Calculated properties

At the HSE12s level, FeB-type HfSi in Pnma (+1% biaxial strain in the (100) plane) shows an atomic volume of 17.2 A^3/atom. In the lab, unstrained HfSi (Pnma) shows a volume of 16.97 Å³/atom (diffraction).